When TiTaGe2As2 [P4mm] is calculated with DFT (r2SCAN), the nearest-neighbour Ge–Ge distance is 2.52 angstrom, the NN Ti–As separation is 2.69 angstrom and the NN Ta–As separation is 2.72 angstrom.

We ran r2SCAN+rVV10 with HSE06 band edges on Br on I's site in ReI3 [P21/m] (site 2e at 0.46 0.25 0.56, in equilibrium with the phases into which the crystal would decompose) and found that its formation energy at the VBM for charge state 0 is 0.53 eV.

When LiBC [P63/mmc] is calculated with DFT (r2SCAN), the conduction-band density-of-states effective mass is 1.3 m_e, the conduction band effective density of states Nc at 300 K is 3.6e+19 per cm³, the energy distance from the lowest conduction band to the next is 0.00 eV, the effective hole mass is 0.64 m_e, the valence-band density-of-states effective mass is 2.2 m_e and the Nv at 300 K is 8e+19 per cm³.

When the zirconium–vacancy complex (Zr_Y–V_O) in cubic Y2O3 [Ia-3] is calculated with hybrid DFT (HSE06), the ε(0/−) − Ev is 5.29 eV, the Ec − ε(0/−) is 0.37 eV, the ε(−/2−) − Ev is 5.58 eV and the Ec − ε(−/2−) is 0.08 eV.

We ran r2SCAN+U on Co2InSnO6 [R3] (at 600 K) and found that its κL along a is 6.2 W/mK, its lattice thermal conductivity along the b axis is 6.2 W/mK and its phonon thermal conductivity parallel to c is 5.7 W/mK.

We ran GAM on AlIn [Fdd2] and found that its cell volume per atom is 20.4 Å³/atom.

We ran DFT (r2SCAN) on hexagonal Laves phase YRu2 and found that its intensity reflection coefficient at 450 nm is 61 %, its intensity reflection coefficient at 550 nm is 65 %, its intensity reflection coefficient at 633 nm is 66 % and its intensity reflection coefficient at 650 nm is 67 %.

We ran DFT (r2SCAN) on Zr3Ag [Imm2] and found that its real part of the dielectric constant at a wavelength of 633 nm is -4.9 and its ε″(633 nm) is 25.

When hydrogen in an interstitial position (H_i) in WMoS4 [P-6m2] is calculated with hybrid DFT (HSE06), the ε(+/0) − Ev is 0.99 eV, the Ec − ε(+/0) is 0.38 eV, the ε(0/−) − Ev is 1.23 eV and the Ec − ε(0/−) is 0.14 eV.

We ran r2SCAN+rVV10 on K2NaInCl4 [P2/m] and found that its number of 3p electrons per potassium atom in filled states is 6.0, its centre of gravity of the occupied K 3p states with respect to the top of the valence band is -12.93 eV, its number of 5s electrons per indium atom in filled states is 1.9, its centre of gravity of the occupied In 5s states with respect to the top of the valence band is -2.06 eV, its number of 5p electrons per indium atom in filled states is 0.8 and its number of 3p electrons per chlorine atom in filled states is 5.7.

Experiment gives SrPtSn (Pnma) a volume of 23.97 Å³/atom (diffraction). We ran BEEF-vdW on SrPtSn [P4/nmm] and found that its cell volume per atom is 28.1 Å³/atom.

When HfBr2Cl6 [C2/c] is calculated with r2SCAN+rVV10, the effective mass of electrons is 7.90 m_e.

When Ra4SrO5 [I4/m] is calculated with DFT (r2SCAN), the lowest q = 0 optical phonon frequency ν_opt (minus sign if imaginary) is -64.38 cm-1, the ε∞ (isotropic average) is 3.922, the isotropically averaged refractive index n(λ → ∞) is 1.980 and the signed birefringence (nε − nω) is 0.004.

We ran r2SCAN with HSE06 band edges on an yttrium monovacancy (V_Y) in LaYZn2As2O2 [P4mm] (in the growth that favours it most) and found that its formation energy at the VBM for charge state 0 is 4.74 eV, its formation energy at the VBM for charge state -1 is 4.75 eV, its formation energy at the VBM for charge state -2 is 4.81 eV and its formation energy at the VBM for charge state -3 is 4.94 eV.

When Ag6RhF12 [R-3] is calculated with DFT (r2SCAN), the logarithmic derivative of the magnetic moment with respect to volume is -0.02 and the K is 64.8 GPa.

We ran hybrid DFT (HSE06) on Rb2PaUSe4 [P2/m] and found that its theoretical VBM–CBM gap is 0.00 eV.

When Ag2AlSn3Ge3 [Cmcm] is calculated with DFT (r2SCAN), the volumetric mass density is 5.99 g/cm3, the energy above the lowest-energy combination of other phases is 68 meV/atom, the atomisation energy per atom is 3.37 eV/atom and the DOS(EF) is 0.12 per eV per atom.

When TaW3S5Te3 [P3m1] is calculated with HSE06+D3(BJ), the theoretical VBM–CBM gap is 0.00 eV.

We ran r2SCAN with spin–orbit coupling on conduction-band electrons in Cu2MgSiSe3S [Cm] and found that its Seebeck coefficient at 900 K and a carrier concentration of 1e+18 cm⁻³ is -447 μV K⁻¹, its Seebeck coefficient at 900 K and a carrier concentration of 1e+19 cm⁻³ is -257 μV K⁻¹ and its Seebeck coefficient at 900 K and a carrier concentration of 1e+20 cm⁻³ is -127 μV K⁻¹.

When C10H8N2O2S [P-1] is calculated with r2SCAN+rVV10, the principal component of the electric field gradient at the sulfur site is -19.8 ×10²¹ V/m², the EFG asymmetry parameter η at the S site is 0.26, the modulus of the sulfur nuclear quadrupole coupling e²Qq/h is 33.1 MHz and the maximum sulfur nuclear quadrupole resonance (NQR) frequency is 16.8 MHz.

We ran r2SCAN with HSE06 band edges on interstitial H in CaBi2O4 [C2/m] (in the growth that favours it most) (remark: further charges may be stable) and found that its formation energy (EF = Eg/2) is -0.10 eV.

We ran r2SCAN+D3(BJ) on Zr2MoWSe8 [Pm] (2 + 2 superlattice) and found that its cell volume per atom is 22.4 Å³/atom.

We ran DFT (r2SCAN) on MgMoB4 [P6/mmm] and found that its unscreened intraband plasma energy is 5.04 eV, its lowest bare plasma energy over all polarisations is 3.31 eV, its −ε′/ε″ (633 nm) is 0.22, its solar absorptance αs (opaque) is 41 %, its visible light transmittance of a 10 nm film is 31 % and its width of the energy range where the principal components of Re ε differ in sign is 0.00 eV.

When interstitial H in MgZnSe2 [Pmc21] is calculated with r2SCAN+rVV10 with HSE06 band edges, the ε(+/−) − Ev is 1.73 eV and the Ec − ε(+/−) is 1.27 eV.

When Co2Cu4AgNi [Pmm2] is calculated with EAM (force field) (remark: without LO-TO splitting), the maximum zone-center phonon frequency (no LO-TO splitting) is 285 cm-1.

Experimentally, unstrained Na3Sb (P63/mmc) has a volume of 29.48 Å³/atom (diffraction). We ran DFT-PBEsol on cubic Na3Sb (+2.25% biaxial strain in the (001) plane) and found that its cell volume per atom is 26.2 Å³/atom.

When a magnesium-on-aluminum substitution (Mg_Al) in AlVO4 [C2/m] is calculated with r2SCAN with HSE06 band edges, the ε(0/−) − Ev is 0.75 eV and the Ec − ε(0/−) is 3.12 eV.

When Sr2Ca13 [P-1] is calculated with DFT (r2SCAN), the average Bader charge of Sr is 0.78 e and the average Bader charge of Ca is -0.12 e.

When conduction-band electrons in Bi3O4F [R-3m] is calculated with HSE06 with spin–orbit coupling, the Seebeck coefficient at 300 K and a carrier concentration of 1e+18 cm⁻³ is -646 μV K⁻¹, the Seebeck coefficient at 300 K and a carrier concentration of 1e+19 cm⁻³ is -448 μV K⁻¹, the Seebeck coefficient at 300 K and a carrier concentration of 1e+20 cm⁻³ is -253 μV K⁻¹ and the Seebeck coefficient at 300 K and a carrier concentration of 1e+21 cm⁻³ is -87 μV K⁻¹.

We ran DFT (r2SCAN) on MnPd3Sb [P4/mmm] and found that its average Bader charge of Mn is 0.90 e, its average Bader charge of Pd is -0.39 e and its average Bader charge of Sb is 0.27 e.

We ran r2SCAN+rVV10 on As substituting for O (site 1 of 4) in CuZnP2O7 [C2] (1 in 28) and found that its total spin magnetic moment of the cell is 3 μB and its maximum site-projected spin moment is 0.732 μB.

We ran DFT (r2SCAN) on Na2Li4AsSb [Pmm2] and found that its cell volume per atom is 20.8 Å³/atom.